Al2BeLa2O7 (P-42_1m); r²SCAN+U ΔSCF, scaled to measurement; estimated energy of Ce³⁺'s lowest 4f-5d absorption 3.43 eV
CaHfO6Sr3 (R-3c); PBEsol ΔSCF, scaled to measurement; estimated energy of Ce³⁺'s lowest 4f-5d absorption 2.10 eV
beta-Ca2SiO4 (P21/c); PBEsol ΔSCF, scaled to measurement; estimated energy of Ce³⁺'s lowest 4f-5d absorption 3.39 eV
Br5GdK2 (Pnma); PBEsol ΔSCF, scaled to measurement; estimated energy of Ce³⁺'s lowest 4f-5d absorption 3.58 eV